Calculated properties

Q: What does r2SCAN give for CoPdW [No. 63]?
A: The lowest optical phonon at the zone centre (negative if imaginary) is 87.56 cm⁻¹.

Q: What does r2SCAN give for Sc2CF2 MXene [P-3m1] (on the lattice of In2CF2)?
A: The lowest optical phonon at the zone centre (negative if imaginary) is 160.4 cm⁻¹.

Task: estimate the PET-OMat-S (machine-learned potential) result for CaN6 [No. 11].
Answer: lowest optical phonon at the zone centre (negative if imaginary) 61.63 cm⁻¹

Q: What does PBEsol give for cassiterite (stannic oxide) (+2.4% [001]/[110] shear strain)?
A: The lowest optical phonon at the zone centre (negative if imaginary) is 103.9 cm⁻¹.

Task: estimate the r2SCAN result for Al4LaY [No. 216] (in the unit cell of YScAl4).
Answer: lowest optical phonon at the zone centre (negative if imaginary) 152.4 cm⁻¹

Q: What does MACE-MPA-0 (machine-learned potential) give for Bi2CaHfO6 [No. 146]?
A: The lowest optical phonon at the zone centre (negative if imaginary) is 67.92 cm⁻¹.

Q: What does SevenNet-l3i5+D3(BJ) (machine-learned potential) give for GaIn4P2Sb3 [No. 160] (biaxial ε∥ = -2%, (0001) plane)?
A: The lowest optical phonon at the zone centre (negative if imaginary) is 16.89 cm⁻¹.

Task: estimate the PBEsol result for lead sesquioxide (Pb2O3) [No. 14] (at 4 GPa).
Answer: lowest optical phonon at the zone centre (negative if imaginary) 45.07 cm⁻¹

Q: What does PBEsol give for LaScGa4 [P6/mmm]?
A: The lowest optical phonon at the zone centre (negative if imaginary) is 52.14 cm⁻¹.

Q: What does HSE06 give for ScGe [Cmcm] (+1.5% shear strain between [001] and [100])?
A: The lowest optical phonon at the zone centre (negative if imaginary) is 115.7 cm⁻¹.

Task: estimate the SevenNet-0 (machine-learned potential) result for Co3Mn [No. 187].
Answer: lowest optical phonon at the zone centre (negative if imaginary) 112.8 cm⁻¹

Task: estimate the rVV10 result for BrHIY [No. 186] (at 1 GPa).
Answer: lowest optical phonon at the zone centre (negative if imaginary) 22.77 cm⁻¹

Task: estimate the r2SCAN result for HNaSZn [No. 166].
Answer: lowest optical phonon at the zone centre (negative if imaginary) 62.58 cm⁻¹, mean electronic relative permittivity 4.117, long-wavelength refractive index (mean over directions) 2.029 and birefringence (extraordinary less ordinary index) -0.181

Q: What does r²SCAN+D3(BJ)-ATM give for O4SbY [No. 141]?
A: The lowest optical phonon at the zone centre (negative if imaginary) is 56.74 cm⁻¹, the mean electronic relative permittivity is 3.656, the long-wavelength refractive index (mean over directions) is 1.912 and the birefringence (extraordinary less ordinary index) is 0.145.

Q: What does HSE06 give for AgGa2Zr [No. 123] (biaxial ε∥ = +1.5%, (001) plane)?
A: The lowest optical phonon at the zone centre (negative if imaginary) is 94.35 cm⁻¹.

Q: What does PBEsol give for MgYCuP2 [P3m1]?
A: The lowest optical phonon at the zone centre (negative if imaginary) is 100.8 cm⁻¹, the mean lattice thermal conductivity at 300 K is 2.627 W/(m K), the lattice thermal conductivity across the c axis at 300 K is 3.230 W/(m K), the lattice thermal conductivity along the c axis at 300 K is 1.422 W/(m K) and the mean lattice thermal conductivity at 300 K with a single isotope of each element is 2.647 W/(m K).

Q: What does r2SCAN give for CGe3PbSi3 [No. 25]?
A: The lowest optical phonon at the zone centre (negative if imaginary) is 80.78 cm⁻¹.

Task: estimate the PBEsol result for CsKPdGe2 [P-6m2] (+1% biaxial strain in the (10-10) plane).
Answer: lowest optical phonon at the zone centre (negative if imaginary) 21.62 cm⁻¹

Task: estimate the SevenNet-0 (machine-learned potential) result for Cu3NbV2 [No. 123].
Answer: lowest optical phonon at the zone centre (negative if imaginary) 87.98 cm⁻¹

Task: estimate the r2SCAN result for AlB3N4 [No. 215] (+3% [111] uniaxial strain).
Answer: lowest optical phonon at the zone centre (negative if imaginary) 468.1 cm⁻¹, mean lattice thermal conductivity at 300 K 91.25 W/(m K), lattice thermal conductivity across the c axis at 300 K 97.01 W/(m K), lattice thermal conductivity along the c axis at 300 K 79.72 W/(m K) and mean lattice thermal conductivity at 300 K with a single isotope of each element 95.30 W/(m K)

Task: estimate the EAM (force field) result for AlCu [No. 221] (biaxial ε∥ = +1.6%, (001) plane).
Answer: lowest optical phonon at the zone centre (negative if imaginary) 365.9 cm⁻¹

Q: What does r2SCAN give for BiCsGeI6 [No. 149]?
A: The lowest optical phonon at the zone centre (negative if imaginary) is 18.38 cm⁻¹, the mean electronic relative permittivity is 4.251 and the long-wavelength refractive index (mean over directions) is 2.062.

Task: estimate the PBEsol result for half-Heusler AuScSn [No. 216] (at 6 GPa).
Answer: lowest optical phonon at the zone centre (negative if imaginary) 168.9 cm⁻¹, mean lattice thermal conductivity at 300 K 16.04 W/(m K) and mean lattice thermal conductivity at 300 K with a single isotope of each element 16.24 W/(m K)
Experiment gives AuScSn (F-43m) at ambient pressure a thermal conductivity of 11 W/(m K) (polycrystal, 295 K, less the electrons' part, flash diffusivity with Dulong-Petit heat capacity).

Task: estimate the PBEsol result for Sc2HfGa [P4/mmm].
Answer: lowest optical phonon at the zone centre (negative if imaginary) 110.8 cm⁻¹, resistivity from phonons at 300 K (in the basal plane) 35.26 μΩ cm, resistivity from phonons at 300 K (along c) 68.91 μΩ cm, electron-phonon coupling constant λ 0.463 and electrons' mean free path at 300 K 3.283 nm